Calculated properties

Task: estimate the r2SCAN+U+rVV10 result for triclinic Br₈H₂KMo in P1̄, triclinic.
Answer: hole mass (at 13° from a) 0.64 m_e, hole mass (at 18° from the normal to the ac plane) 2.3 m_e and hole mass (at 5° from the normal to the ab plane) 10 m_e

Q: What does PBEsol give for tetragonal AgCaCu in P4/nmm, tetragonal (on the lattice of CaMgCu)?
A: The resistivity times mean free path, ρλ (along c) is 37.98 10⁻¹⁶ Ω m².

Q: What does r2SCAN give for monoclinic AgGaSn₃ in C2/m, monoclinic?
A: The field gradient Vzz (Ag) is 2.39 ×10²¹ V/m², the field gradient's asymmetry (Ag) is 0.92, the field gradient Vzz (Ga) is -6.15 ×10²¹ V/m², the field gradient's asymmetry (Ga) is 0.76, the quadrupole coupling size (Ga) is 25.4 MHz and the highest NQR line (Ga) is 13.9 MHz.

Task: estimate the r2SCAN result for BaCuZn in C2/m.
Answer: mean Bader basin volume (Ba) 29.6 Å³, mean Bader basin volume (Cu) 21.7 Å³ and mean Bader basin volume (Zn) 24.0 Å³

Task: estimate the r2SCAN result for monoclinic AuMgRh in Cm, monoclinic.
Answer: mean interband ε2 from 800 to 2500 nm 38

Task: estimate the r2SCAN result for tetragonal Cu₈Ga in I4/mmm, tetragonal.
Answer: density of states within about 0.2 eV of the Fermi level 0.314 states/eV per atom

Q: What does r2SCAN with HSE06 band edges give for Pd on Al's site in wurtzite AlN in P63mc (in the growth that favours it most)?
A: The formation energy with Fermi level in mid gap is 5.31 eV.

Task: estimate the r2SCAN result for lautite (AsCuS).
Answer: elastic constant (C44) 43.9 GPa, elastic constant (C55) 51.2 GPa and elastic constant (C66) 20.1 GPa

Task: estimate the optB88-vdW result for Mg-site Au (AuMg) in tetragonal IrMgZn₂ in I4̄m2, tetragonal (1 in 9).
Answer: density of states within about 0.4 eV of the Fermi level 0.363 states/eV per atom

Task: estimate the r2SCAN result for GaSb in Pa-3 (+0.8% biaxial strain in the (111) plane).
Answer: calculated band gap 0.00 eV
In the lab, unstrained GaSb (zinc blende, F-43m) shows a band gap of 0.72 eV (300 K, optical absorption).

Task: estimate the r2SCAN+rVV10 result for C24H22N8O8Zn in P-1.
Answer: nearest neighbours (Zn–N) 2.08 Å

Task: estimate the r2SCAN result for tetragonal MgGa₂S₄ (magnesium thiogallate) in I4̄2m, tetragonal.
Answer: calculated least direct gap 2.62 eV